Simulation summary

When a (110)-oriented surface of titanium ruthenium germanide TiRuGe (Ima2, No. 46) (terminated by a half layer of Ru, with Ti beneath) is calculated with r²SCAN, the work function is 4.1 eV. We ran r²SCAN on Li3Ca2TaS6 (C2/m) and found that its r2SCAN gap without the coupling is 1.69 eV. We ran HSEsol on Ag5SbS4 (Cc) and found that its calculated least direct gap is 1.54 eV, its density is 6.40 g/cm³ and its energy above competing phases is 3 meV/atom. Experimentally, Ag5SbS4 (stephanite, Cmc21) has a band gap of 1.62 eV (powder, diffuse reflectance spectroscopy) and a density of 6.26 g/cm³. When Ti6OS2 (C2/m, No. 12) is calculated with r²SCAN, the mean Bader charge (Ti) is 0.86 e, the mean Bader charge (O) is -1.49 e and the mean Bader charge (S) is -1.84 e. We ran r2SCAN with HSE06 band edges on V_Br in NdMoO4Br (P-1, No. 2) (2i site, fractional coordinates 0.24, 0.03, 0.48, growth regime where this defect forms most readily) (remark: further charges may be stable) and found that its formation energy with Fermi level in mid gap is 0.23 eV. When Hf_Y-O_i in cubic Y2O3 (Ia-3, No. 206) is calculated with HSE, the binding energy (positive if they attract) (Hf_Y(+1) + O_i(+1) → Hf_Y–O_i(+2)) is -0.24 eV, the binding energy (positive if they attract) (Hf_Y(+1) + O_i(0) → Hf_Y–O_i(+1)) is 0.14 eV, the binding energy (positive if they attract) (Hf_Y(+1) + O_i(-2) → Hf_Y–O_i(-1)) is 0.55 eV and the binding energy (positive if they attract) (Hf_Y(0) + O_i(-2) → Hf_Y–O_i(-2)) is 0.15 eV. We ran r²SCAN on intermetallic Y2Pd4GaSn3 (P-4m2, No. 115) and found that its interband ε2 (0.5 eV) is 64, its interband ε2 (0.75 eV) is 40, its interband ε2 (1 eV) is 27, its interband ε2 (1.25 eV) is 18, its interband ε2 (1.5 eV) is 14 and its interband ε2 (2 eV) is 10. We ran r²SCAN on Y2ScPdGa3Ge2 (Amm2, No. 38) and found that its quadrupole coupling size (Ge) is 54.0 MHz and its highest NQR line (Ge) is 9.00 MHz. We ran r2SCAN shifted to the HSE06 gap on CsRuP2O7 (C2) and found that its refractive index at long wavelengths is 1.65, its electronic permittivity is 2.72, its refractive index at 589 nm is 1.69, its birefringence at long wavelengths is 0.127, its birefringence at 589 nm is 0.168 and its onset of direct absorption at 1 per μm is 2.56 eV. We ran r²SCAN on intermetallic MgPd2Al (Fm-3m, No. 225) and found that its plasma frequency is 8.15 eV, its rms Fermi velocity is 10.3 ×10⁵ m/s and its resistivity times mean free path is 7.76 ×10⁻¹⁶ Ω m². When the niobium molybdenum arsenide NbMoAs2 (P3m1, No. 156) is calculated with GGA-PBEsol, the lowest optical phonon at the zone centre (negative if imaginary) is 107.0 cm⁻¹, the resistivity from phonons at 300 K (in the basal plane) is 42.46 μΩ cm, the resistivity from phonons at 300 K (along c) is 41.48 μΩ cm, the electron-phonon coupling constant λ is 0.453 and the electrons' mean free path at 300 K is 4.099 nm. We ran r2SCAN with HSE06 band edges on H_i in copper zinc indium sulfide Cu2ZnIn2S5 (Cm, No. 8) and found that its transition level above valence band (+1/-1) is 0.94 eV and its transition level below conduction band (+1/-1) is 0.22 eV. When intermetallic Y2FeAl8 (P4/mmm, No. 123) is calculated with r²SCAN, the volume is 18 Å³/atom. We ran r2SCAN+rVV10 on a film of P-3m1 SrMg2N2(10-11) on P4/nmm bismuth oxyiodide (001) and found that its work of separation is 0.39 J/m² and its shortest distance across is 3.07 Å. When Pt4AsN7 (R3) is calculated with r²SCAN, the volume is 11 Å³/atom. When p-type carriers in RbH2PO2 (Pnma, No. 62) is calculated with HSE06 with spin–orbit coupling (remark: The holes are so heavy that they may hop rather than move in bands, which the calculation assumes), the highest power factor over relaxation time (300 K) is 14 ×10¹⁰ W/(m K² s), the highest power factor over relaxation time (600 K) is 15 ×10¹⁰ W/(m K² s) and the highest power factor over relaxation time (900 K) is 14 ×10¹⁰ W/(m K² s). When Pd_La in lanthanum zinc palladium oxide La2ZnPdO6 (P21/c, No. 14) is calculated with HSE, the transition level above valence band (+1/0) is 0.90 eV, the transition level below conduction band (+1/0) is 2.04 eV, the transition level above valence band (0/-1) is 1.37 eV and the transition level below conduction band (0/-1) is 1.57 eV. When S substituting for I (site 2 of 2) in K2NaYI6 (R3) (1 in 18) is calculated with SOGGA, the net spin moment of the cell is 1.001 μB and the largest spin moment on one atom is 0.420 μB. When In_i migration in zinc-blende BAs (q=+1) is calculated with r²SCAN (remark: In r2SCAN another form that isn't compact lies up to 0.4 eV below the one that the barrier counts from; this method missed its lab check), the migration barrier (at least along [1 0 0]) is 2.36 eV. We ran r2SCAN+rVV10 on C22H4F8O2 (P-1, No. 2) and found that its distance to the next valence band is 0.06 eV. When holes in BiSeI (Pnma) is calculated with r2SCAN with spin–orbit coupling (remark: The undoped crystal's own electrons and holes change the coefficient by 10 μV/K or more up to 10¹⁸ per cm³ at 900 K, and the second set's often at heavier doping and lower temperature too. Those values hang on the gap, and on giving electrons and holes the same relaxation time. r2SCAN usually makes a gap too narrow. HSE06 gives these bands a gap of 1.39 eV), the Seebeck coefficient at 300 K (doping 1e+18 per cm³) is 610 μV/K, the Seebeck coefficient at 300 K (doping 1e+19 per cm³) is 412 μV/K, the Seebeck coefficient at 300 K (doping 1e+20 per cm³) is 220 μV/K and the Seebeck coefficient at 300 K (doping 1e+21 per cm³) is 70 μV/K. When Zr5O2N (C2/c) is calculated with r²SCAN, the field gradient Vzz (O) is -1.80 ×10²¹ V/m², the field gradient's asymmetry (O) is 0.55, the quadrupole coupling size (O) is 1.11 MHz, the highest NQR line (O) is 0.317 MHz, the field gradient Vzz (N) is -0.64 ×10²¹ V/m² and the field gradient's asymmetry (N) is 0.62. We ran r2SCAN with spin–orbit coupling on KYTe2 (R-3m) and found that its valence spin splitting is 0.00 meV, its valence spin splitting coefficient α is 0.00 eV Å, its conduction spin splitting is 0.00 meV and its conduction spin splitting coefficient α is 0.00 eV Å. When intermetallic LaAuPb (F-43m, No. 216) is calculated with r2SCANh, the net magnetic moment is 0.0 μB/atom.